1. monoclinic Ag₃VO₄: r2SCAN ρ 6.30 g/cm3, formation energy ΔEcp relative to the most competing phases -49 meV per atom, cohesion energy 4.33 eV per atom
2. MoNiRh (Imm2): r2SCAN real relative permittivity (n² − k²) at 633 nm -2.4, optical dielectric constant (imaginary part, 633 nm) 40
3. Cs₂MoBrCl₅ (I4mm): r2SCAN+U+rVV10 cell volume per atom 30.4 Å³ per atom
4. Zn₂Al₂S₅ (P2₁), at 600 K: r2SCAN median mean free path of heat carriers 92 nm, median speed of heat-carrying phonons 2.8 km s⁻¹, median phonon lifetime (heat-carrying modes) 26 ps
5. Sr₂YAlTe₅ (Cmc2₁), aluminum-site vacancy: r2SCAN+rVV10 with HSE06 band edges unpaired electron number in the q = +2 state 1, unpaired electron number in the q = +1 state 0.00, unpaired electron number in the q = -1 state 0.00, unpaired electron number in the q = -2 state 1, unpaired electron number in the q = -3 state 0.00
6. MgNb on amorphous SiO2: r2SCAN with HSE06 band edges (remark: a learned potential made the glass; doubtful) p-type SBH 5.74 eV
7. NbV₃Te₈ (R-3m), 2D sheet, 2 layers: r2SCAN+rVV10 total magnetic moment per atom 0.39 Bohr magnetons per atom
8. Rb2Ti(IO3)6 (R-3): r2SCAN αe 5.97, hole polaron coupling constant (Froehlich alpha) 7.74, mean LO phonon frequency ωLO 46 meV
9. Nb₁₁Mo (010) surface (Cmmm), 6.9 Å film: r2SCAN+D3(BJ)-ATM N(E) within ~0.2 eV of EF 1.238 states/eV per atom
10. CuFeS2 (I-42d): LDA calculated band-gap energy 0.00 eV [measured: band gap = 0.53 eV]
11. Ba₄La₂Ti₃Nb₂O₁₈ (R-3m): r2SCAN + SOC spin-splitting energy ΔE (VB) 0.00 meV, coefficient α of the SOC-induced valence-band spin splitting 0.00 eV Å, spin-orbit-induced spin splitting in the conduction band 0.00 meV, coefficient α of the linear-in-k spin splitting in the conduction band 0.00 eV Å
12. AgSn₂ (I4/mcm): HSE06 cell volume per atom 23.8 Å³ per atom
13. C13H13F3N2O4S (P-1): r2SCAN+rVV10 cell volume per atom 9.6 Å³ per atom
14. Y₂PdZn₅ (Cmcm): r2SCAN unscreened intraband plasma energy 3.85 eV, lowest principal unscreened plasma frequency 2.63 eV, position of the lowest plasmon resonance 12.74 eV, LSPR quality factor −ε′/ε″ (λ = 633 nm) 1.2, fraction of incident sunlight absorbed by an opaque specimen 30 %, daylight transmittance of a 10 nm film 35 %
15. CrSbSe₄ (C2/m), at 600 K: r2SCAN+rVV10 third-order anharmonic force in classically sampled thermal configurations as a percent of the harmonic force 26, four-phonon share of heat-carrying phonon scattering in per cent 9, 100 × κC/(κP + κC) 1
16. non-crystalline Hf₀.₅₉La₀.₄₁O₁.₁₁₃N₀.₄₅₅: r2SCAN+rVV10 (remark: a learned potential made the glass) mass density 8.07 g/cm3
17. K₃Pb₂NpTe₆ (C2/m): r2SCAN+rVV10 elastic constant C11 49.2 GPa, elastic constant C12 19.4 GPa, elastic constant C13 19.5 GPa, elastic constant C22 49.3 GPa, elastic constant C23 19.6 GPa, elastic constant C33 39.5 GPa
18. LaPtAgSn₂ (P4/nmm): r2SCAN L* 75, colour parameter a* 0.00, CIELAB b* 3, chroma in the CIE L*a*b* colour space 3
19. Zr₂RhPt (Amm2): r2SCAN (remark: metallic, and in good metals electrons carry most of the heat) K/μ 3.99, longitudinal elastic wave velocity (vl) 4.63 km s⁻¹, sound velocity vT (shear mode) 2.01 km s⁻¹, Debye velocity 2.27 km s⁻¹, characteristic Debye temperature Θ 255 K, κL,min 0.68 W m⁻¹ K⁻¹
20. BaFeZnF₆ (P312): PBEsol total magnetic moment per atom 0.44 Bohr magnetons per atom
21. SrMnGe₂ (P2₁/m): r2SCAN modulus of rigidity (G) 27.1 GPa, modulus of elasticity in tension 69.8 GPa, Poisson's coefficient ν 0.29, ρ 5.35 g/cm3, bulk modulus 54.4 GPa, elastic anisotropy index Aᵁ 1.2
22. LaTeCl (Pnma): r2SCAN+rVV10 formation enthalpy -2.37 eV per atom
23. Pnma TiSi(210) on P63mc ZnO(10-10): r2SCAN+rVV10 shortest nearest-neighbour distance across the interface 1.77 Å, interface dipole barrier -0.05 eV
24. Pb2Lu11Y11O36 (Pm): r2SCAN cell volume per atom 14.6 Å³ per atom